First-principles data

According to r2SCAN + SOC, C$_{12}$H$_{16}$N$_2$ [P2$_1$/c] has a spin splitting ΔE$_{VB}$ of 0.00 meV, an α (VB spin splitting) of 0.00 eV Å, a magnitude of the conduction-band spin splitting of 0.00 meV and a conduction band spin splitting parameter α$_c$ of 0.00 eV Å.
According to r2SCAN, Y$_6$SiAs$_2$S$_3$ [C2/m] has a silicon electric field gradient (V$_{zz}$) of 0.23 ×10²¹ V/m², a Si-site field-gradient asymmetry parameter of 0.38, an arsenic electric field gradient (V$_{zz}$) of 1.75 ×10²¹ V/m², an As-site field-gradient asymmetry parameter of 0.12, an As NQCC (absolute value) of 13.1 MHz and a highest nuclear quadrupole resonance frequency of arsenic of 6.59 MHz.
According to r2SCAN with HSE06 band edges, O vacancy in BaHf2O5 [C2/m] (site 4i at 0.3 0 0.62) (remark: further charges may be stable) has a luminescence band width at 300 K for capture of a hole by the defect with charge +1 of 0.66 eV.
According to r2SCAN, an Al–Si defect pair (Al$_\text{In}$–Si$_\text{In}$) in cubic diindium trioxide has a lowest energy found at a separation of 5.08 Å relative to the nearest-neighbor pair (charge state +1) of 0.40 eV and a lowest energy found at a separation of 5.13 Å relative to the nearest-neighbor pair (charge state +1) of 0.33 eV.
At the r2SCAN level, Y$_3$Cu$_8$Zn [R3m] shows an unscreened Drude plasma energy of 3.33 eV, a minimum principal-axis bare plasma energy ħω_p,min of 3.23 eV, a position of the lowest plasmon resonance of 12.56 eV, a localised surface plasmon Q factor (−ε$_1$/ε$_2$) for 633 nm light of 0.29, a solar absorptivity of the opaque material of 36 % and a luminous transmittance of a 10 nm thick film of 29 %.
At the r2SCAN level, the (102) CaCu$_4$P$_3$ surface [P4/mmm] (outermost layer Cu, subsurface P) shows an E$_{surf}$ of 0.7 J/m2.
At the r2SCAN level, V6NiPd [Pm-3] shows a V 3d PDOS at E$_F$ (states/eV/V atom) of 1.00, a Ni 3d PDOS at E$_F$ (states/eV/Ni atom) of 0.63 and a Pd 4d PDOS at E$_F$ (states/eV/Pd atom) of 0.26.
According to r2SCAN, Zr$_2$FePtBi$_2$ [I$\bar{4}$2d] has a root-mean-square displacement of Zr along one axis at 0 K of 0.035 Å, a root-mean-square displacement of Fe along one axis at 0 K of 0.040 Å, a root-mean-square displacement of Pt along one axis at 0 K of 0.029 Å and a root-mean-square displacement of Bi along one axis at 0 K of 0.029 Å.
At the r2SCAN+D3(BJ)-ATM level, 2H-YCuO$_2$ [P6$_3$/mmc] (-1.6% uniaxial strain along [0001]) shows an average volume per atom of 15 Å³/atom.
At the r2SCAN+rVV10 level, P-62m Yb3Si5(10-11) on Fm-3m Cu(100) shows an interfacial work of separation of 2.39 J/m2, a shortest film–substrate distance of 2.27 Å and a ΔΦ (Yb$_3$Si$_5$ relative to Cu) of -0.329 eV.
According to r2SCAN, Mg2IrBi [P4/mmm] has an electron occupation of the 5d subshell per iridium atom of 8.7, a band center ε_5d − E$_F$ of occupied Ir states of -2.04 eV, an electron occupation of the 6s subshell per bismuth atom of 1.9, a band center ε_6s − E$_F$ of occupied Bi states of -11.03 eV, an electron occupation of the 6p subshell per bismuth atom of 3.7 and a band center ε_6p − E$_F$ of occupied Bi states of -3.05 eV.
According to r2SCAN, CdSiN$_2$ [I$\bar{4}$2d] (-1.2% biaxial strain in the (001) plane) has a low-frequency dielectric constant of 11.
According to r2SCAN+D3(BJ), BiAlO$_3$ [R$\bar{3}$] (on the lattice of BiGaO3) has a mean nearest-neighbour (NN) spacing of 1.961 Å and an average nearest-neighbor distance at the 6-coordinate Al site of 1.927 Å.
At the r2SCAN+rVV10 level, Sc$_2$Si$_5$Sb$_3$ [Cmcm] (no spin) shows a density ρ of 3.94 g/cm3, an atomisation energy per atom of 4.40 eV per atom and a N(E$_F$) of 0.117 per eV per atom.
According to r2SCAN+rVV10, monoclinic NiPS$_3$(001) on top of hexagonal MoSe$_2$(0001) has an interfacial work of separation of 0.33 J/m2, a shortest film–substrate distance of 3.72 Å and an interfacial dipole energy of -0.13 eV.
At the r2SCAN level, LaScGeO$_5$ [C2/c] shows a valence-band separation E$_{v1}$ − E$_{v2}$ of 0.02 eV.
According to HSE06, a Mn–P defect pair (Mn$_\text{Ga}$–P$_\text{N}$) in gallium mononitride (remark: shallow levels aren't counted) has an upper limit of the stable charge-state range of 2 e and a minimum stable defect charge q of -1 e.
According to r2SCAN+U, Na$_6$Co(SO$_4$)$_4$·4H$_2$O [P$\bar{1}$] has an average volume per atom of 11 Å³/atom.
At the r2SCAN and r2SCAN+rVV10 level, 2H-gallium monosulfide shows a high-frequency dielectric constant of 5.93, an ε$_{ionic}$ of 2.20, an optical refractive index of 2.43, a double refraction of 0.320, a reflectivity below the band gap of 0.174 and a clamped-ion polarisability of 6.39 Å³ per formula unit. As measured, it has an electronic permittivity of 6.54 (beta, hexagonal layered, single crystal, in the basal plane, 300 K, refractive index dispersion from transmission and reflection) and a refractive index of 2.715 (at 633 nm).
According to r2SCAN+rVV10 with HSE06 band edges, the hexagonal CdSe(10$\bar{1}$0)/cubic SrSe(100) interface has a valence band offset (CdSe relative to SrSe) of 0.239 eV and a conduction band offset (CdSe relative to SrSe) of -1.24 eV.
At the r2SCAN level, KZn(CO3)F [P-6c2] shows an electron occupation of the 3p subshell per potassium atom of 6.0, a centre of gravity of the occupied K 3p states with respect to the top of the valence band of -11.08 eV, an electron occupation of the 3d subshell per zinc atom of 10, a centre of gravity of the occupied Zn 3d states with respect to the top of the valence band of -3.96 eV, an electron occupation of the 2p subshell per carbon atom of 1.4 and a centre of gravity of the occupied C 2p states with respect to the top of the valence band of -6.03 eV.
At the r2SCAN+rVV10 level, ZnSn$_3$Sb$_4$ [R3m] shows an average volume per atom of 35 Å³/atom.
According to r2SCAN+rVV10, Tl$_2$MgCl$_3$F [Immm] has an electron effective mass m$_e$* along the a direction of 0.21 m_0, an electron mass parallel to the b-axis of 0.34 m_0 and an electron effective mass along c of 33 m_0.
At the PBEsol + SOC level, BaIrP [P2$_1$3] shows a phonon energy at 50% accumulation of the 77 K electrical resistivity of 10 meV.
According to HSE06 fit to orders, BiFeO3 [Cc] (transition: Néel) has a Néel temperature in the mean-field approximation from a fit to HSE06 energies of magnetic configurations of 541 K, a Weiss temperature θ from exchange constants fitted to HSE06 spin-configuration energies of -628 K, a magnon band width W$_{mag}$ (HSE06 fit to spin configurations) of 57 meV and a spin-wave velocity (HSE06, total-energy mapping) of 23.0 km s⁻¹. Experimentally, BiFeO3 (R3c) has a highest magnon energy of 72.5 meV (at 5 K, by inelastic neutron scattering, on co-aligned single crystals).
At the r2SCAN+U level, Fe-langasite Ba$_3$Fe$_3$TaSi$_2$O$_{14}$ shows a barium electric field gradient (V$_{zz}$) of 6.40 ×10²¹ V/m², a Ba-site field-gradient asymmetry parameter of 0.91, a Ba NQCC (absolute value) of 36.5 MHz, a highest nuclear quadrupole resonance frequency of barium of 20.6 MHz, an iron electric field gradient (V$_{zz}$) of -6.81 ×10²¹ V/m² and a Fe-site field-gradient asymmetry parameter of 0.06.
According to r2SCAN, Ru$_2$SbAs$_3$ [Pm] (at 300 K) has a phonon frequency below which 50% of the heat is carried of 95 1/cm and a phonon frequency below which 90% of the heat is carried of 189 1/cm.
According to r2SCAN, ScFe$_2$BC [Cmcm] (remark: metallic, and in good metals electrons carry most of the heat) has a B/G of 1.74, a longitudinal speed of sound of 7.67 km s⁻¹, a S-wave velocity V$_S$ of 4.37 km s⁻¹, an average elastic wave velocity v$_m$ of 4.86 km s⁻¹, a Debye characteristic temperature of 656 K and an amorphous limit of the lattice thermal conductivity of 1.9 W/m·K.
At the r2SCAN level, ZrWB$_2$ [Amm2] shows a G-modulus of 185 GPa, a Young's modulus of 447 GPa, a Poisson ratio of 0.21, a density ρ of 10.5 g/cm3, a bulk modulus B of 251 GPa and a universal anisotropy index A^U of 0.29.
At the PBEsol + SOC level, Th$_2$Tl [I4/mcm] shows an a-axis resistivity at 300 K of 65 μΩ·cm and a c-axis resistivity at 300 K of 36 μΩ·cm.
At the r2SCAN+rVV10 level, calcium monoaluminate [P2$_1$/m] shows a B$_0$ of 173 GPa.
At the r2SCAN level, HfSi2GeO8 [Cmm2] (at 4.5 GPa) (remark: doubtful: two programs disagree under PBEsol) shows a minimum optical phonon frequency ω$_{min}$ at the Γ point (imaginary modes negative) of 51.23 1/cm.